tetragonal Au₅Zn₄Ge [P4/mmm]; r²SCAN; energy of formation: -0.11 eV per atom
orthorhombic Lu(OH)₂Br [Pnma]; r2SCAN+rVV10; energy of formation: -2.18 eV per atom
trigonal Pb₂SnAs₂S₆ [P3̄]; r2SCAN+rVV10; energy of formation: -0.38 eV per atom
NiW [Pm-3m]; SCAN+rVV10; energy of formation: 0.41 eV per atom
ScTaC [Pmmn]; r²SCAN; energy of formation: -0.64 eV per atom
tetragonal KO₂ [I4/mmm]; r2SCAN0; energy of formation: -0.91 eV per atom [measured: formation enthalpy = -284.5 kJ/mol (tetragonal, 298 K)]
triclinic Sb₄SeO₇ [P1̄]; rev-vdW-DF2; energy of formation: -1.23 eV per atom
monoclinic NbCo₃NiAg [Cc]; GGA-PBEsol; energy of formation: -0.05 eV per atom
rhombohedral K₃ReTeO₈ [R3m]; r²SCAN; energy of formation: -1.77 eV per atom
trigonal Co₃WN₅ [P3m1]; r²SCAN; energy of formation: -0.04 eV per atom
monoclinic LaGaTiO₅ [C2/c]; r²SCAN; energy of formation: -3.12 eV per atom
tetragonal Li₄Ba₂TlBi₃ [P4̄m2]; r2SCAN+rVV10; energy of formation: -0.76 eV per atom
monoclinic Cu₃YAl₂O₆ [C2/m]; GGA-PBEsol; energy of formation: -2.18 eV per atom
PtF4 [Cmce]; r2SCAN+rVV10; energy of formation: -1.39 eV per atom [measured: PtF4 (Fdd2): formation enthalpy = -681.2 kJ/mol (at 298 K, by solution calorimetry)]
Cd3Hg2S5 [I-4m2]; GGA-PBEsol; energy of formation: -0.46 eV per atom
orthorhombic La₃Ni₂Rh₂Ge₄ [Immm]; r²SCAN; energy of formation: -0.84 eV per atom